PBE gives rhombohedral Sr₃CuZnSb₃ in R3 an atomic volume of 30.6 Å³ per atom.
G0W0@r²SCAN predicts that orthorhombic YWN₃ in Ama2 (start: r²SCAN) has a smallest direct energy gap from single-shot GW with r²SCAN orbitals and eigenvalues of 2.60 eV and an energy of the minimum direct gap above Eg in r²SCAN-based G₀W₀ of 0.17 eV.
PBE predicts that tetragonal Rh₂Pd₂PtIn₆ in P4/mmm has a ΔEf of -0.41 eV atom⁻¹.
r²SCAN+rVV10 predicts that Hg3NbF6 in P-31m has an atomic volume of 16.4 Å³ per atom.
r²SCAN+rVV10 gives monoclinic Pb₂₉O₅₀ in C2/m an atomic volume of 16.5 Å³ per atom.
rVV10 predicts that a free-standing 2D crystal of monoclinic SiP (silicon phosphide) in C2/m (1 layer) has a cleavage energy Ecl of 0.36 J m-2.
PBE gives tetragonal SrCuAl₂Si in I4mm a magnetic moment of 0.00 μB/atom.
As measured, AlN (F-43m) has a highest zone-centre phonon of 646 cm⁻¹ (film, infrared spectroscopic ellipsometry). PBE predicts that wurtzite AlN in P63mc (remark: without LO-TO splitting) has a highest-frequency Γ mode without LO–TO splitting of 708 cm⁻¹.